Simulation summary

Hg₂S₄Si (space group I4̄, #82)
functional: DFT-PBEsol
theoretical widest gap near the Fermi level: 1.222 eV
theoretical gap between filled and empty levels: 1.222 eV

HfSe₆Sn₂ (space group C2/m, #12)
functional: vdW-DF
remark: doubtful: it includes the strain energy of another functional's geometry
formation energy: -0.60 eV/atom

RbH₅P₂O₈ (rubidium pentahydrogen diphosphate) (space group C2/c, #15), holes in the valence band
functional: HSE06 with spin–orbit coupling
remark: The holes are so heavy that they may hop rather than move in bands, which the calculation assumes
Seebeck coefficient at 600 K (doping 1e+18 per cm³): 852 μV/K
Seebeck coefficient at 600 K (doping 1e+19 per cm³): 654 μV/K
Seebeck coefficient at 600 K (doping 1e+20 per cm³): 455 μV/K
Seebeck coefficient at 600 K (doping 1e+21 per cm³): 256 μV/K

Ga4SnO8 (space group C2/m), at 600 K
functional: DFT-r2SCAN
cubic forces at classical thermal displacements percent of harmonic: 20
four phonon percent of heat carrying phonons scattering: 10
tunnelling percent of conductivity: 9

S₂SeTl₆ (space group P31m, #157)
functional: r2SCAN+rVV10
nearest neighbours (Tl–S): 2.89 Å
nearest neighbours (Tl–Se): 2.95 Å

Li₂NaRh₃Te₆ (space group R3̄, #148)
functional: DFT-HSE06
density: 6.642 g/cm³
mean distance to the nearest neighbour: 2.756 Å
lattice constant a: 6.988 Å
lattice constant c: 19.71 Å
mean distance from the Te site to its 6 nearest neighbours: 2.864 Å

C₅OSc₁₂ (space group C2/m, #12)
functional: DFT-r2SCAN
nearest neighbours (Sc–C): 2.27 Å
nearest neighbours (Sc–O): 2.29 Å

β-gallium oxide, (Be(Ga) + V(Ga)) complex
functional: DFT-HSE06
remark: Be_Ga–v_Ga(+1) can rearrange into a lower defect; a lower state of Be_Ga–v_Ga(+1) may be missing; Be_Ga–v_Ga can rearrange into a lower defect; shallow levels aren't counted
highest stable charge: 1 e

monoclinic barium magnesium disilicate, holes in the valence band
functional: r2SCAN with spin–orbit coupling
Seebeck coefficient at 900 K (doping 1e+18 per cm³): 822 μV/K
Seebeck coefficient at 900 K (doping 1e+19 per cm³): 624 μV/K
Seebeck coefficient at 900 K (doping 1e+20 per cm³): 426 μV/K
Seebeck coefficient at 900 K (doping 1e+21 per cm³): 230 μV/K

LiIrS2 (space group P-3m1)
functional: RPA@r2SCAN
formation energy: -0.91 eV/atom

GeLa₂Te₄ (space group C2/m, #12)
functional: r2SCAN+rVV10
magnetic moment: 0.00 μB/atom

LiNbO3-type zinc metastannate, O 1s XPS peak, reference: IrO2, in space group 136
functional: DFT-r2SCAN
binding energy from the valence band top: 528.38 eV
binding energy shift: -1.62 eV
initial state part of the shift: -3.14 eV
screening part of the shift: 1.51 eV

hexagonal sodium carbonate, -1.5% isotropic strain within the (0001) plane
functional: PET-OMat-S (machine-learned potential)
volume: 12.6 Å³/atom
observed: unstrained Na2CO3 (C2/m): volume 11.52 Å³/atom (diffraction)

InNb₃Ti₄ (space group P4/mmm, #123)
functional: DFT-r2SCAN
interband ε2 (0.5 eV): 101
interband ε2 (0.75 eV): 86
interband ε2 (1 eV): 60
interband ε2 (1.25 eV): 42
interband ε2 (1.5 eV): 31
interband ε2 (2 eV): 20

Mg₂OSe (space group Pmmn, #59)
functional: DFT-r2SCAN
r2SCAN gap without the coupling: 3.35 eV

C₃₄H₄₂Si₄ (space group P1̄, #2)
functional: r2SCAN+rVV10 shifted to the HSE06 gap
refractive index at 589 nm (at 50° from b): 1.52
refractive index at 589 nm (at 36° from c): 2.06
refractive index at 589 nm (at 38° from a): 2.45